First-principles data

1. Ca2ScZrSb4 [P2/m, #10]: r2SCAN+rVV10 elastic shear modulus 27.0 GPa, Young modulus 70.0 GPa, Poisson coefficient 0.30, ρ_calc 5.19 g/cm3, incompressibility K 57.0 GPa, Ranganathan–Ostoja-Starzewski anisotropy index 2.6
2. ScTiAs [P4/nmm, #129]: r²SCAN elastic shear modulus 69 GPa, Young modulus 172 GPa
3. Sr7Nb6O21 [R-3, #148]: r²SCAN elastic shear modulus 73 GPa, Young modulus 188 GPa
4. La2Ni2Ag [P4/mbm]: r²SCAN elastic shear modulus 14.6 GPa, Young modulus 40.8 GPa, Poisson coefficient 0.39, ρ_calc 7.70 g/cm3, incompressibility K 64.4 GPa
5. Nb4InC2S [P-6m2, #187]: r²SCAN elastic shear modulus 104 GPa, Young modulus 262 GPa, Poisson coefficient 0.26, ρ_calc 7.60 g/cm3, incompressibility K 180 GPa, Ranganathan–Ostoja-Starzewski anisotropy index 0.20
6. TlTaS3 [Pnma, #62]: r²SCAN elastic shear modulus 17.3 GPa, Young modulus 44.3 GPa, Poisson coefficient 0.28, ρ_calc 6.73 g/cm3, incompressibility K 31.8 GPa, Ranganathan–Ostoja-Starzewski anisotropy index 2.5
7. quartz-type boron arsenate: r²SCAN elastic shear modulus 65.7 GPa, Young modulus 157 GPa, Poisson coefficient 0.20, ρ_calc 4.00 g/cm3, incompressibility K 85.3 GPa, Ranganathan–Ostoja-Starzewski anisotropy index 0.37 [expt.: density 4.004 g/cm³ (high-pressure trigonal, quartz type, calculated from X-ray cell); BAsO4 (I-4): bulk modulus 49 GPa (powder, high-pressure X-ray diffraction)]
8. Ca3Ni4Ge2 [C2/m, #12]: r²SCAN elastic shear modulus 33.4 GPa, Young modulus 87.6 GPa, Poisson coefficient 0.31, ρ_calc 5.07 g/cm3, incompressibility K 75.1 GPa, Ranganathan–Ostoja-Starzewski anisotropy index 1.9
9. VMn11Ga2Al2 [R-3m, #166]: r²SCAN elastic shear modulus 55.3 GPa, Young modulus 139 GPa, Poisson coefficient 0.25, ρ_calc 6.09 g/cm3, incompressibility K 94.3 GPa, Ranganathan–Ostoja-Starzewski anisotropy index 3.2
10. EuFe4Al8 [I4/mmm, #139]: r²SCAN elastic shear modulus 81.3 GPa, Young modulus 194 GPa, Poisson coefficient 0.19, ρ_calc 5.06 g/cm3, incompressibility K 104 GPa, Ranganathan–Ostoja-Starzewski anisotropy index 0.33
11. YPd2P2 [I4/mmm, #139]: r²SCAN elastic shear modulus 57.1 GPa, Young modulus 151 GPa, Poisson coefficient 0.32, ρ_calc 7.34 g/cm3, incompressibility K 142 GPa, Ranganathan–Ostoja-Starzewski anisotropy index 0.32
12. SrLaAsS [R3m, #160]: r2SCAN+rVV10 elastic shear modulus 38 GPa, Young modulus 93 GPa
13. C10H15N5O4 [P21, #4]: r2SCAN+rVV10 elastic shear modulus 7.9 GPa, Young modulus 20.8 GPa, Poisson coefficient 0.32, ρ_calc 1.60 g/cm3, incompressibility K 17.0 GPa, Ranganathan–Ostoja-Starzewski anisotropy index 4.4
14. CaTaB4 [Pbam, #55]: r²SCAN elastic shear modulus 153 GPa, Young modulus 360 GPa
15. Y3IrI3 [P21/m, #11]: r2SCAN+rVV10 elastic shear modulus 18.4 GPa, Young modulus 45.4 GPa, Poisson coefficient 0.23, ρ_calc 6.26 g/cm3, incompressibility K 27.5 GPa, Ranganathan–Ostoja-Starzewski anisotropy index 0.42
16. Mg2(O2)F5 [Cmmm]: r²SCAN elastic shear modulus 29.5 GPa, Young modulus 79.0 GPa, Poisson coefficient 0.34, ρ_calc 2.95 g/cm3, incompressibility K 80.7 GPa, Ranganathan–Ostoja-Starzewski anisotropy index 3.4